{"formula": "Hf2CO", "sg": "R-3m", "xc": "DFT (PBE)", "density of states within about 0.2 eV of the Fermi level [states/eV per atom]": 0.261, "mean Fermi velocity [10⁵ m/s]": 7.191}
{"formula": "Bi₂Np", "sg": "Cmce", "xc": "DFT (r2SCAN)", "largest atomic moment [μB]": 3.88, "magnetisation [T]": 0.00, "size of the spin polarisation at Fermi level [%]": 0.0, "lead of parallel spins over the best other order [meV per magnetic atom]": -8}
{"formula": "FeVB₈", "sg": "P2/m", "xc": "MACE-MPA-0 (machine-learned potential)", "remark": "without LO-TO splitting", "highest zone-center phonon [cm-1]": 885}
{"formula": "La2CdS2Br4", "sg": "C2", "case": "temperature: 300", "xc": "Boltzmann equation in PET-MAD, on a structure that the potential relaxed and DFT didn't", "share of the lattice thermal conductivity that is tunnelling between modes at 300 K by the Boltzmann equation in a learned potential [%]": 11, "share of the heat-carrying phonons' scattering that is by four-phonon collisions at 300 K by the Boltzmann equation in a learned potential [%]": 11, "free path beyond which half of the heat is carried at 300 K by the Boltzmann equation in a learned potential [nm]": 8.6}
{"formula": "CaCs₂SiO₄", "sg": "Pca2₁", "xc": "DFT (r2SCAN)", "magnetic moment [μB/atom]": 0.00}
{"formula": "InPd₂Y", "sg": "P6₃/mmc", "xc": "r2SCAN, for the best-conducting or the mean polarisation", "remark": "above a zero of ε1 at 2.35 eV that is too damped to count", "energy of the lowest plasmon for the best-conducting or the mean polarisation [eV]": 11.76}
{"formula": "Ti₂Tl₂O₇", "sg": "C2", "xc": "hybrid DFT (HSE06)", "theoretical band gap [eV]": 3.33}
{"formula": "alpha-lithium metaborate", "xc": "r2SCAN+rVV10", "volume [Å³/atom]": 9.1, "experiment": "volume 9.26 Å³/atom (diffraction)"}
{"formula": "W₃TaO₈", "sg": "P3m1", "xc": "DFT (r2SCAN)", "magnetic moment [μB/atom]": 0.00}
{"formula": "Pb₃Pd₉Li₈", "sg": "R3̄m", "xc": "DFT (r2SCAN)", "density [g/cm³]": 8.52, "cohesive energy [eV/atom]": 3.28, "states at Fermi level [per eV per atom]": 0.28}
{"formula": "Na3Cu7S7", "sg": "P-6m2", "xc": "DFT (r2SCAN)", "formation energy [eV/atom]": -0.58}
{"formula": "WMoSe4", "sg": "Pmma", "xc": "hybrid DFT (HSE06)", "theoretical band gap [eV]": 1.41, "experiment": "Mo0.5W0.5Se2 (monolayer, P63/mmc): optical gap 1.65 eV (monolayer, 12 K, photoluminescence)"}
{"formula": "Sc₄CaP₄", "sg": "I4/mmm", "xc": "DFT (r2SCAN)", "density [g/cm³]": 2.97, "energy above competing phases [meV/atom]": 37, "cohesive energy [eV/atom]": 5.02, "states at Fermi level [per eV per atom]": 0.29}
{"formula": "MoW₂S₃Se₃", "sg": "Cm", "case": "2D slab, 2-layer-thick film", "xc": "PBE+D3(BJ)", "cleavage energy [J/m2]": 0.57}
{"formula": "Si2N2O", "sg": "Cmc21", "case": "+1% uniaxial strain along [010]", "xc": "PBE0@PBE", "theoretical smallest direct gap [eV]": 7.234}
{"formula": "lithium orthoniobate", "sg": "P4̄3m", "xc": "DFT (r2SCAN)", "density [g/cm³]": 3.26, "energy above competing phases [meV/atom]": 49, "cohesive energy [eV/atom]": 5.39}